First-principles data

crystal	symmetry	system	lab value	functional	computed band-gap energy [eV]
orthorhombic PaRb3S4	Cmmm	-	-	hybrid DFT (HSE06)	2.73
rhombohedral AsO8Sr3V	R3m	-	-	DFT (r2SCAN)	4.34
trigonal CsF6RbTe	P3	-	-	hybrid DFT (HSE06)	6.22
tetragonal S4SnZr	P-4m2	-3% uniaxial strain along [001]	-	hybrid DFT (HSE06)	1.87
orthorhombic BaHf2O6Sn	Pmm2	-	-	GW (G₀W₀@PBE)	4.66
tetragonal MnPdZr2	P4/mmm	-	-	DFT (r2SCAN)	0.00
monoclinic C2H6Hg	P2_1/c	-	-	HSE06+D3(BJ)	5.18
Hg2WMoN4	P-6m2	-	-	SCAN	0.00
orthorhombic Am3CmV4O16	C222	-	-	hybrid DFT (HSE06)	3.09
triclinic CoCm2(SO4)2(TeO3)2	P-1	-	-	hybrid DFT (HSE06)	4.67
orthorhombic O4RhV	Pnc2	-	-	DFT (r2SCAN)	0.24
tetragonal Al4Ga2LaZn	P4/mmm	-	-	hybrid DFT (HSE06)	0.00
V2O5	I4/mmm	-	V2O5 (Pmmn): band gap 2.35 eV	DFT (r2SCAN)	0.32
orthorhombic In4Te3	Pnnm	-	band gap 0.48 eV (In4Se3 type, orthorhombic, direct)	hybrid DFT (HSE06)	0.48
orthorhombic BrC5O5Tc	Pnma	-	-	r2SCAN+rVV10	2.84
vacancy-ordered double perovskite Br6Cs2Te	-	on the r2SCAN+rVV10 structure	optical gap 2.68 eV (powder, UV-visible absorption)	G₀W₀@r2SCAN	3.44
Rb2PbSbH	P21/m	-	-	r2SCAN+rVV10	0.67
tetragonal OSSb	I4/mmm	-	-	DFT (LDA)	0.00
Zn2GeO4	R-3	on the r2SCAN structure	band gap 4.9 eV (300 K)	hybrid DFT (HSE06)	4.07
V2AlC MAX phase	P63/mmc	+4.5% uniaxial strain along [1-100], other dimensions held	unstrained V2AlC (MAX phase, P63/mmc): band gap 0 eV (a metal, no gap)	hybrid DFT (HSE06)	0.00
orthorhombic MgN5Zr4	Immm	+3% biaxial strain in the (001) plane, other dimensions held	-	BEEF-vdW	0.00
orthorhombic AsSr2	Pnnm	-	-	hybrid DFT (HSE06)	0.00
monoclinic GeO8S2	C2/c	-	-	hybrid DFT (HSE06)	6.07
Rb2CaMnBr6	R-3	-	-	hybrid DFT (HSE06)	5.22